Computed values

We ran r2SCAN + spin-orbit coupling on electrons in MgGeSb2 [I-42d] (remark: The undoped crystal's own electrons and holes change the coefficient by 10 μV/K or more up to 10¹⁸ per cm³ at 600 K and up to 10¹⁹ at 900 K, and the second set's often at heavier doping and lower temperature too. Those values hang on the gap, and on giving electrons and holes the same relaxation time. r2SCAN usually makes a gap too narrow. HSE06 gives these bands a gap of 0.87 eV) and found that its thermopower S with 1e+18 carriers/cm³ at 900 K is -199 μV K⁻¹, its thermopower S with 1e+19 carriers/cm³ at 900 K is -456 μV K⁻¹, its thermopower S with 1e+20 carriers/cm³ at 900 K is -294 μV K⁻¹ and its thermopower S with 1e+21 carriers/cm³ at 900 K is -123 μV K⁻¹.

We ran r2SCAN+rVV10 on PuTlCl₆ [R-3, no. 148] and found that its E_f is -1.64 eV/atom.

When CrLiK₂H₆ [P-3m1, no. 164] is calculated with r2SCAN meta-GGA, the electric field gradient Vzz at K is 1.78 ×10²¹ V/m², the potassium electric field gradient (EFG) asymmetry parameter is 0.00, the abs(CQ) for K is 2.59 MHz, the highest-frequency K NQR line is 1.29 MHz, the electric field gradient Vzz at Li is -0.131 ×10²¹ V/m² and the lithium electric field gradient (EFG) asymmetry parameter is 0.00.

We ran r2SCAN + spin-orbit coupling on electrons in BaZnAsF [P4/nmm] (remark: The undoped crystal's own electrons and holes change the coefficient by 10 μV/K or more up to 10¹⁸ per cm³ at 600 K and up to 10¹⁹ at 900 K, and the second set's often at heavier doping and lower temperature too. Those values hang on the gap, and on giving electrons and holes the same relaxation time. r2SCAN usually makes a gap too narrow. HSE06 gives these bands a gap of 0.91 eV) and found that its peak thermoelectric power factor per relaxation time at 300 K is 4.8 ×10¹⁰ W/(m K² s), its peak thermoelectric power factor per relaxation time at 600 K is 11 ×10¹⁰ W/(m K² s) and its peak thermoelectric power factor per relaxation time at 900 K is 16 ×10¹⁰ W/(m K² s).

We ran r2SCAN meta-GGA on Pd₂MgSc₃ [P4/mmm, no. 123] and found that its number of electrons in occupied 3d states per Sc atom is 1.8, its occupied Sc 3d band center relative to the Fermi level is -1.92 eV, its number of electrons in occupied 4d states per Pd atom is 9.3 and its occupied Pd 4d band center relative to the Fermi level is -3.73 eV.

We ran r2SCAN meta-GGA on Sr5Sn4 [C2/m] and found that its E_f is -0.76 eV/atom.

When Al₂FeY₆ [P-62m, no. 189] is calculated with r2SCAN meta-GGA, the magnetization M is 0.14 μ_B/atom.

When Cu₃MnLa₂Ge₄ [P-4m2, no. 115] is calculated with r2SCAN meta-GGA, the Bader volume averaged over La sites is 21.7 Å³, the Bader volume averaged over Mn sites is 14.2 Å³, the Bader volume averaged over Cu sites is 15.1 Å³ and the Bader volume averaged over Ge sites is 20.7 Å³.

When chalcopyrite copper aluminum disulfide [I-42d, no. 122] (single point on the r2SCAN geometry) is calculated with mBJ, the computed bandgap is 2.50 eV. In experiments on it, the band gap is 3.49 eV (300 K, optical).

We ran r2SCAN meta-GGA on Ga₃Cd₃Sb₃Se₂S [Cm, no. 8] and found that its directionally averaged hole effective mass (harmonic mean) is 0.109 m_0, its maximum phonon frequency at Γ (simulation cell) is 294.9 cm-1 and its mixing energy relative to CdGaSbSe and CdGaSbS in the R3m structure is -0.185 meV/atom.

When VZrCr₂O₆ [P-31c, no. 163] is calculated with r2SCAN meta-GGA, the calculated density is 5.40 g/cc, the E_compound − E_competing phases is 63 meV/atom and the cohesive energy (E_coh) is 6.18 eV/atom.

We ran r2SCAN meta-GGA on Sn₃Ba₂O₈ [C2/m, no. 12] and found that its elastic stiffness C11 is 142 GPa, its elastic stiffness C12 is 58.9 GPa, its elastic stiffness C13 is 80.3 GPa, its elastic stiffness C22 is 184 GPa, its elastic stiffness C23 is 96.6 GPa and its elastic stiffness C33 is 178 GPa.

When a (0 1 1)-oriented surface of NbGd₃O₇ [Cmcm, no. 63] (terminated by O over 2 O, from the bulk band edges) is calculated with HSE06 hybrid DFT, the surface IP is 6.99 eV.

When sodium dichromate (Na₂Cr₂O₇) [C2/m, no. 12] is calculated with r2SCAN meta-GGA (remark: doubtful), the directionally averaged hole effective mass (harmonic mean) is 4.347 m_0.

When Ag2ZnF8 [P21/c] is calculated with r2SCAN shifted to the HSE06 gap, the direct absorption onset at α = 1 μm⁻¹ is 3.09 eV, the computed energy difference ΔE (absorption onset minus band gap) is 0.16 eV, the direct absorption onset at α = 10 μm⁻¹ is 3.44 eV, the linear absorption coefficient (direct transitions, 589 nm) is 0.00 per μm and the ideal PCE at 0.5 μm absorber thickness (direct transitions only) is 3.8 %.

When Zn₃B₇O₁₃F boracite (at T = 300 K) is calculated with r2SCAN meta-GGA, the frequency at 50% cumulative lattice thermal conductivity for 100 nm grains is 84 cm-1 and the frequency at 90% cumulative lattice thermal conductivity for 100 nm grains is 484 cm-1.

When BiGeTe₃ [P-31m, no. 162] is calculated with r2SCAN+rVV10, the E_exfol is 16.4 meV Å⁻², the E_exf is 77 meV/atom and the exfoliation energy E_exf referenced to a more stable stacking sequence is 17.0 meV Å⁻².

When a MoTeSe/GaTe van der Waals heterostructure is calculated with r2SCAN+rVV10 with HSE06 band edges (remark: this method failed a lab check: barrier for holes), the hole barrier from the bottom layer into the top layer is 0.0608 eV.

When a film of ThTe(110) [Pm-3m] on Zn₂PN₃(100) [Cmc2₁] is calculated with r2SCAN+rVV10, the minimum distance across the interface d_min is 2.36 Å and the interfacial dipole is -0.82 eV.

When SnCo₂LaSb [P4/nmm, no. 129] is calculated with r2SCAN meta-GGA, the electronic density of states at the Fermi level N(EF) is 0.74 per eV per atom.

When a (11-21)-oriented surface of CuNi₄La [P-6m2, no. 187] is calculated with r2SCAN meta-GGA, the surface energy is 1.72 J/m².

We ran r2SCAN meta-GGA on amorphous Ni₅₀Ta₅₀ (remark: a learned potential made the glass; some cells are partly ordered; this method failed its lab check) and found that its thermal conductivity (electronic + lattice) at 300 K is 5.12 W m⁻¹ K⁻¹, its charge-carrier thermal conductivity at 300 K is 4.60 W m⁻¹ K⁻¹ and its lattice thermal conductivity at 300 K is 0.52 W m⁻¹ K⁻¹.

When Ni₉ZnO₁₀ [P-1, no. 2] is calculated with r2SCAN+U, the mean on-site interatomic force constant (IFC) for Zn is 147 N/m, the mean on-site interatomic force constant (IFC) for Ni is 203 N/m and the mean on-site interatomic force constant (IFC) for O is 169 N/m.

When GaIn₅Sb₆ [C222, no. 21] is calculated with GGA-PBEsol, the lowest zone-center optical phonon frequency (negative if imaginary) is 37.01 cm-1, the average lattice thermal conductivity at 300 K is 8.921 W m⁻¹ K⁻¹ and the Tr(κL)/3 at 300 K with zero isotopic mass variance is 8.954 W m⁻¹ K⁻¹.